Computed values

formula & space group & system & functional & remark & volume [Å³ per atom] & experiment \\
\hline
LiY$_{2}$Ti$_{2}$O$_{5}$S$_{2}$ & Immm & - & r²SCAN & - & 14.0 & volume 13.95 Å³/atom (diffraction) \\
K2TiCl2I4 & C2/m & - & PBE0 & - & 37.0 & - \\
ordered Sr$_{0.5}$Ca$_{0.5}$ScAsO & Pm & - & HSE & - & 21.7 & - \\
ordered Sn$_{0.75}$Ge$_{0.25}$S$_{0.5}$Se$_{1.5}$ & P3m1 & biaxially strained by +1.6% in the (0001) plane & MACE-MPA-0+D3(BJ) (machine-learned potential) & - & 24.3 & - \\
Sc4AgAuHgAl & C2/m & - & GGA-PBEsol & - & 19.6 & - \\
ordered Cs$_{2}$Cd$_{0.5}$Zn$_{0.5}$Ge & C2/m & biaxially strained by -3% in the (001) plane & GGA-PBEsol & - & 37.0 & - \\
Ru$_{5}$Si$_{3}$ & Pbam & - & r²SCAN & - & 12.9 & - \\
SnBi2Sb & R-3m & - & r2SCAN+rVV10 & - & 31.2 & - \\
HfMoS$_{2}$Te$_{2}$ & P$\bar{6}$m2 & - & r2SCAN+rVV10 & - & 22.4 & - \\
antiperovskite K$_{3}$AuO & - & - & SevenNet-0 (machine-learned potential) & - & 30.2 & volume 28.78 Å³/atom (diffraction) \\
RhIn & P6$_{3}$/mmc & - & GGA-PBEsol & - & 18.7 & RhIn (Pm-3m): volume 16.32 Å³/atom (diffraction) \\
KMgCl3·6H2O & C2/c & - & r²SCAN & - & 12.6 & - \\
ScCo$_{2}$Pt & I4/mmm & - & r²SCAN & - & 14.4 & - \\
AuPt$_{2}$Sn & P4/mmm & - & r2SCAN+rVV10 & - & 16.8 & - \\
Hf$_{3}$Ru$_{6}$InGa$_{2}$ & Immm & - & MACE-MPA-0 (machine-learned potential) & - & 15.9 & - \\
Cr3Pt13 & Amm2 & - & PET-OMat-S (machine-learned potential) & not the ground state & 15.1 & - \\
CSe$_{2}$ & P4$_{2}$/mnm & under an applied pressure of 2 GPa & DFT-LDA & - & 22.7 & - \\
CoIn$_{2}$O$_{4}$ & Fd$\bar{3}$m & - & r2SCAN+U & - & 12.8 & - \\
Fr2PmAgBr6 & Fm-3m & - & r2SCAN+rVV10 & - & 36.2 & - \\
Na$_{4}$PdP$_{2}$S$_{8}$ & P$\bar{1}$ & - & r²SCAN & - & 22.6 & - \\
Pu$_{2}$TeF$_{3}$ & C2/m & - & r²SCAN & - & 19.4 & - \\
Pb$_{2}$Si$_{3}$C$_{3}$ & Pm & - & rVV10 & - & 17.1 & - \\
SrAuZn$_{2}$Si & I4mm & - & r²SCAN & - & 19.9 & - \\
NH$_{4}$Sb$_{4}$F$_{13}$ & I$\bar{4}$ & - & r²SCAN & - & 13.4 & - \\
C$_{10}$H$_{10}$BrClN$_{2}$OS & P$\bar{1}$ & - & r2SCAN+rVV10 & - & 11.2 & - \\
Sr$_{2}$Ir$_{2}$Zn & Immm & - & r²SCAN & - & 22.8 & - \\
Cs$_{2}$SiH$_{6}$ & Fm$\bar{3}$m & - & PET-MAD-S 1.6 (machine-learned potential) & - & 17.3 & - \\
SrGa$_{2}$H$_{6}$ & R3m & - & HSE06+D3(BJ) & - & 14.0 & - \\
B$_{3}$PAsSb & P3m1 & - & r2SCAN+SOC & - & 14.4 & - \\
ordered Sn$_{0.5}$Ge$_{0.5}$S$_{0.5}$Te$_{0.5}$ & R3m & biaxially strained by +1.6% in the (0001) plane & GGA-PBEsol & - & 25.3 & - \\
Cs$_{2}$TeF$_{4}$ & P4/mmm & - & r2SCAN+rVV10 & - & 25.8 & - \\
Sr5Ta3SbO15 & P3m1 & - & GGA-PBEsol & - & 13.3 & - \\